According to r2SCAN meta-GGA, Fe11Co5 in Pm-3m has a density of 8.27 g/cm³, an energy above competing phases of 10 meV/atom, a cohesive energy of 4.83 eV/atom and a states at Fermi level of 0.42 per eV per atom.
At the HSE06 hybrid DFT level, cubic K$_2$Pt in Fm-3m, No. 225 shows a computed least direct gap of 2.32 eV, a computed band gap with spin-orbit coupling of 1.80 eV and a computed least direct gap with spin-orbit coupling of 1.87 eV.
At the r2SCAN meta-GGA level, triclinic SrAl$_2$(P$_2$O$_7$)$_2$ in P-1, No. 2 shows a rms displacement along one axis at 298 K (Sr) of 0.119 Å, a rms displacement along one axis at 298 K (Al) of 0.066 Å, a rms displacement along one axis at 298 K (P) of 0.062 Å and a rms displacement along one axis at 298 K (O) of 0.083 Å.
At the r2SCAN meta-GGA level, tetragonal La$_2$Rh$_5$Zn$_2$Sn in P4/mbm, No. 127 shows a states at the Fermi level per eV per atom of its element (La 5d) of 0.30, a states at the Fermi level per eV per atom of its element (La 4f) of 0.046, a states at the Fermi level per eV per atom of its element (Rh 4d) of 0.45, a states at the Fermi level per eV per atom of its element (Zn 3d) of 0.010, a states at the Fermi level per eV per atom of its element (Sn 5s) of 0.054 and a states at the Fermi level per eV per atom of its element (Sn 5p) of 0.43.
According to r²SCAN + spin-orbit coupling, monoclinic BaP$_3$ in C2/m, No. 12 (remark: The undoped crystal's own electrons and holes change the coefficient by 10 μV/K or more up to 10¹⁸ per cm³ at 600 K and up to 10¹⁹ at 900 K, and the second set's often at heavier doping and lower temperature too. Those values, of which some even have their sign reversed, hang on the gap, and on giving electrons and holes the same relaxation time. r2SCAN usually makes a gap too narrow. HSE06 gives these bands a gap of 1.16 eV) has a undoped Seebeck coefficient with scattering by density of states (600 K) of -656 μV/K and a undoped Seebeck coefficient with scattering by density of states (900 K) of -466 μV/K.
According to r2SCAN meta-GGA, orthorhombic Ca$_2$BiNbO$_6$ in Cmc2$_1$, No. 36 (300 K) has a frequency below which heat is carried (50%) of 43 cm-1 and a frequency below which heat is carried (90%) of 353 cm-1.
At the r²SCAN+rVV10 level, orthorhombic Ba$_4$AsOTe in Cmcm, No. 63 shows a resistivity times mean free path along worst axis of 68.5 ×10⁻¹⁶ Ω m².
According to r²SCAN+rVV10, trigonal BaMg$_2$P$_2$ in P-3m1, No. 164 has a mean Bader charge (Ba) of 1.34 e, a mean Bader charge (Mg) of 1.60 e and a mean Bader charge (P) of -2.27 e.
According to r²SCAN+rVV10, amorphous Si68Ca32 oxide (remark: a learned potential made the glass; this method failed its lab check; its conductivities tend to be low) has a Allen-Feldman thermal conductivity (100 K) of 0.447 W/(m K), a Allen-Feldman thermal conductivity (150 K) of 0.602 W/(m K), a Allen-Feldman thermal conductivity (200 K) of 0.704 W/(m K), a Allen-Feldman thermal conductivity (250 K) of 0.775 W/(m K), a Allen-Feldman thermal conductivity (400 K) of 0.899 W/(m K) and a Allen-Feldman thermal conductivity (500 K) of 0.943 W/(m K).
At the r2SCAN meta-GGA level, trigonal LaMnSbO$_6$ in P312, No. 149 shows a volume of 13.2 Å³ per atom.
According to r2SCAN meta-GGA, orthorhombic LiCaSb in Pnma, No. 62 (300 K) has a cubic forces at classical thermal displacements percent of harmonic of 19, a four phonon percent of heat carrying phonons scattering of 8 and a tunnelling percent of conductivity of 3.
According to r2SCAN meta-GGA, monoclinic SrLaC$_4$ in C2/m, No. 12 has an absorption of a small sphere in water (400 to 700 nm) of 12 μm²/μm³ and an absorption of a small sphere in water (700 to 1350 nm) of 39 μm²/μm³.
At the DFT (PBEsol) level, monoclinic GeO$_2$ in P2$_1$, No. 4 (remark: doubtful) shows a mean distance to the nearest neighbour of 1.739 Å and a mean distance from the Ge site to its 4 nearest neighbours of 1.747 Å.
At the r2SCAN meta-GGA level, tetragonal Au$_5$Ga$_4$ in I4/m, No. 87 shows a states at the Fermi level per eV per atom of its element (Au 5d) of 0.090, a states at the Fermi level per eV per atom of its element (Ga 4s) of 0.10 and a states at the Fermi level per eV per atom of its element (Ga 4p) of 0.41.
At the AM05 level, monoclinic Sr$_2$WAgO$_6$ in C2/m, No. 12 (+3.6% [001] uniaxial strain, lateral dimensions fixed) shows a density of states within about 0.2 eV of the Fermi level of 0.357 states/eV per atom.
According to r²SCAN+rVV10, Na2ZrCl6 in R-3 has an energy above hull of 0.0 meV/atom, a cohesive energy of 3.97 eV/atom and a density of 2.53 g/cm³. In experiments on Na2ZrCl6 (P-3m1), the density is 2.34 g/cm³.
At the r2SCAN meta-GGA level, Sc6C2AsS3 in C2/m shows an elastic constant (C11) of 213 GPa, an elastic constant (C12) of 48.5 GPa, an elastic constant (C13) of 64.2 GPa, an elastic constant (C22) of 232 GPa, an elastic constant (C23) of 71.4 GPa and an elastic constant (C33) of 210 GPa.
According to r2SCAN meta-GGA, tetragonal CaLa$_2$Pd$_4$Sb$_3$ in P-4m2, No. 115 has a states at the Fermi level per eV per atom of its element (Ca 3d) of 0.22, a states at the Fermi level per eV per atom of its element (La 5d) of 0.52, a states at the Fermi level per eV per atom of its element (La 4f) of 0.069, a states at the Fermi level per eV per atom of its element (Pd 4d) of 0.17, a states at the Fermi level per eV per atom of its element (Sb 5s) of 0.015 and a states at the Fermi level per eV per atom of its element (Sb 5p) of 0.27.
At the MACE-MPA-0 (machine-learned potential) level, orthorhombic Ca$_4$TiRuO$_8$ in Cmmm, No. 65 shows a volume of 12.8 Å³ per atom.
At the r2SCAN meta-GGA level, GdSi in Pnma shows a unscreened plasma energy of free electrons of 1.93 eV, a lowest plasmon of 14.92 eV, a sunlight absorbed by an opaque piece of 53 %, a daylight through a 10 nm film of 31 % and a mean interband ε2 from 800 to 2500 nm of 23.
According to r²SCAN+D3(BJ)-ATM, orthorhombic NaLi$_2$AgI$_4$ in Aem2, No. 39 has an electron effective mass of 0.35 electron masses.
According to r²SCAN+rVV10, monoclinic Ca$_5$PbBr$_{12}$ in C2/m, No. 12 has a field gradient Vzz (Pb) of 6.41 ×10²¹ V/m² and a field gradient's asymmetry (Pb) of 0.00.
At the HSE06 hybrid DFT level, triclinic Ga$_2$In$_2$TeS$_3$Se$_2$ in P1, No. 1 shows a lowest optical phonon at the zone centre (negative if imaginary) of 45.54 cm⁻¹.
At the r2SCAN meta-GGA level, CsCl-type PdBe shows a volume of 11.1 Å³ per atom. When it is measured, the volume is 11.13 Å³/atom (diffraction).
According to HSE06 hybrid DFT, the (010) surface of triclinic NaAu(CN$_3$S$_2$)$_2$·3H$_2$O in P-1, No. 2 (outermost layer N, subsurface N and NH, from the bulk band edges) has a surface electron affinity of 3.71 eV.
At the r2SCAN meta-GGA level, tetragonal Mg$_2$CdZnO$_4$ in I-42m, No. 121 shows a lowest optical phonon at the zone centre (negative if imaginary) of 130.2 cm⁻¹, a mean lattice thermal conductivity at 300 K of 21.94 W/(m K), a lattice thermal conductivity across the c axis at 300 K of 24.78 W/(m K), a lattice thermal conductivity along the c axis at 300 K of 16.26 W/(m K) and a mean lattice thermal conductivity at 300 K with a single isotope of each element of 23.17 W/(m K).
At the r2SCAN meta-GGA level, triclinic V$_3$Pd$_6$Pt$_2$ in P-1, No. 2 shows a plasma frequency of 2.13 eV, a rms Fermi velocity of 1.69 ×10⁵ m/s, a resistivity times mean free path of 20.2 ×10⁻¹⁶ Ω m², a lowest plasma frequency of 1.91 eV, a highest plasma frequency of 2.43 eV and a resistivity times mean free path along best axis of 16.5 ×10⁻¹⁶ Ω m².
According to PBEsol+D3(BJ), monoclinic Mg$_4$ZnS$_2$SeTe$_2$ in Cm, No. 8 has an energy of mixing from Zn5S2SeTe2 and Mg5S2SeTe2 in the Cm structure of 18.00 meV/atom.
According to r2SCAN meta-GGA, orthorhombic Ba$_3$SnO in Cmcm, No. 63 has a density of 5.45 g/cm³, an energy above competing phases of 199 meV/atom, a cohesive energy of 3.87 eV/atom and a states at Fermi level of 0.23 per eV per atom.
According to r²SCAN+rVV10, for the best-conducting or the mean polarisation, Mg4Pd4GeSb3 in P-43m has an energy of the lowest plasmon for the best-conducting or the mean polarisation of 2.35 eV.
According to HSE06 hybrid DFT, cubic Ti$_3$AlC in Pm-3m, No. 221 (under biaxial strain of +2.4% in the (001) plane, other dimensions fixed) has a computed band gap of 0.00 eV.
At the r²SCAN+rVV10 with HSE06 band edges level, P21/c SrNb2O6(101) on Pmc21 InGaN2(110) [wurtzite (10-10)] shows a valence offset (film less substrate) of -2.45 eV and a conduction offset (film less substrate) of 0.46 eV.